Calculations on a film of Bi2GeTe4(0001) (R-3m) on C(111) (Fd-3m) with r2SCAN+rVV10 with HSE06 band edges yield a VBO (Bi2GeTe4 relative to C) of 1.10 eV and a CBO (Bi2GeTe4 relative to C) of -3.86 eV.

Calculations on Cu2OI (space group I-42d) with r²SCAN yield a magnetic moment of 0.25 μ_B/atom.

With r²SCAN, we obtain for Na2CrTi2Se6 (space group P-1) an effective mass of electrons at an angle of 9° to the crystallographic a axis of 1.0 m_e, a conduction-band effective mass 8° off the ac-plane normal of 2.6 m_e and an effective electron mass at 4° to the c direction of 8.1 m_e.

With HSE, we obtain for Na4GeO3 (space group Cc) a calculated bandgap energy of 2.76 eV.

Calculations on P substituting for Te in Hf6NiTe2 (space group P31m) (1 in 6) with PBEsol+DMFT yield a max. long-lived d moment (PM state) of 0.046 Bohr magnetons and a highest instantaneous on-site magnetic moment of the d electrons of 1.078 Bohr magnetons.

With r2SCAN and r2SCAN+rVV10, we obtain for BaAu2SiSeS3 (space group P1) (remark: signs depend on the cell's orientation) an ionic contribution to the electro-optic coefficient r31 of -5.21 pm/V, an ionic contribution to the electro-optic coefficient r21 of 4.55 pm/V, an ionic contribution to the electro-optic coefficient r53 of -0.51 pm/V, an ionic contribution to the electro-optic coefficient r62 of 0.38 pm/V, an ionic contribution to the electro-optic coefficient r33 of 0.15 pm/V and an ionic contribution to the electro-optic coefficient r32 of 0.28 pm/V.

Calculations on wurtzite gallium phosphide (space group P6_3mc) with PBEsol+D3 yield an average electron effective mass of 0.18 m_e. Experimentally, GaP (F-43m) has an electron mass of 0.34 m_e (minimum on [100] axis, liquid-helium temperature).

With r²SCAN, we obtain for Y11Ir5O28 (space group P1) a magnetic moment of 0.05 μ_B/atom.

Calculations on holes in Ag2HgSiTe3Se (space group Cm) with HSE06+SOC yield a thermopower at 300 K for a doping level of 1e+18 cm⁻³ of 364 μV/K, a thermopower at 300 K for a doping level of 1e+19 cm⁻³ of 186 μV/K, a thermopower at 300 K for a doping level of 1e+20 cm⁻³ of 76 μV/K and a thermopower at 300 K for a doping level of 1e+21 cm⁻³ of 42 μV/K.

With r2SCAN+SOC, we obtain for the (1 0 0) surface of Ir3RhAl4 (space group I4/mmm) (4.2 Å thick film) an electron work function of 4.97 eV.

Calculations on sodium monouranate (space group Pbam) with GGA-PBEsol yield an average volume per atom of 13.8 Å^3/atom. Experimentally, Na2UO4 (Pccn) has a volume of 14.49 Å³/atom (diffraction).

With r²SCAN, we obtain for the (0 0 1) surface of ScWN3 (space group P2_1/m) (N termination above W) a N surface-atom displacement along the outward normal, referenced to the slab center of 0.04 Å.

Calculations on SrPb2Se3 (space group Immm) with r2SCAN+rVV10 yield a hull distance of 10 meV per atom, an atomization energy per atom of 3.94 eV/atom, a theoretical density of 6.93 g/cm³ and a formation energy per atom including spin-orbit coupling of -1.160 eV/atom.

Calculations on PbCrAsO6 (space group P312) with r2SCAN+U yield a hull distance of 93 meV per atom, a theoretical density of 6.38 g/cm³ and a formation energy per atom including spin-orbit coupling of -1.525 eV/atom.

With GGA-PBEsol, we obtain for V5Si (space group Cmmm) a lowest optical-branch frequency at the BZ center (negative for an imaginary mode) of 136.5 1/cm.

Calculations on La3PtAg (space group P-1) with r²SCAN yield an occupation n_5d per La atom of 2.2, an occupied La 5d band center relative to the Fermi level of -1.71 eV, an occupation n_4f per La atom of 0.1, an occupied La 4f band center relative to the Fermi level of -1.89 eV, an occupation n_5d per Pt atom of 8.8 and an occupied Pt 5d band center relative to the Fermi level of -3.76 eV.

Calculations on Li4MgAu2Sn (space group P-4m2) with HSE yield a calculated bandgap energy of 0.00 eV.

Calculations on Sr on In's site in SrIn2S4 (space group Fddd) (site 32h at 0.09 0 0.95) with r2SCAN+rVV10 with HSE06 band edges (remark: further charges may be stable) yield a number of unpaired electrons per defect of charge +3 of 0.00, a number of unpaired electrons per defect of charge +2 of 1, a number of unpaired electrons per defect of charge +1 of 0.00, a number of unpaired electrons per defect of charge 0 of 1 and a number of unpaired electrons per defect of charge -1 of 0.00.

Calculations on Y3MgAl (space group Cmcm) with r²SCAN yield a bulk elastic modulus of 52 GPa.

With r²SCAN, we obtain for ordered YSe0.5S0.5 (space group R-3m) a real dielectric function ε1(633 nm) of -8.0 and an imaginary part of the dielectric function at 633 nm of 6.7.

With r²SCAN, we obtain for the 119Sn Mössbauer resonance in Ti6Sn2C (space group Fm-3m) a Sn Mössbauer shift δ (w.r.t. CaSnO3 or SnO2) of 1.49 mm/s and a Sn Mössbauer ΔEQ of 0.00 mm/s.

With optB86b-vdW, we obtain for NbWMo2Te8 (space group P-6m2) a density of states within about 0.4 eV of the Fermi energy of 0.331 states/eV per atom.

With LDA, we obtain for the (1 1 0) surface of Zr2Ni2GaSb (space group I-42d) (6.3 Å thick film) (remark: doubtful: it includes the strain energy of another functional's geometry) a specific surface energy of 2.12 J/m².

Calculations on Eu2YTaO7 (space group Cmcm) with r²SCAN yield an electron m* (∥ a) of 7.8 m_e, an electron mass parallel to the c-axis of 13 m_e and a conduction-band effective mass along b of 14 m_e.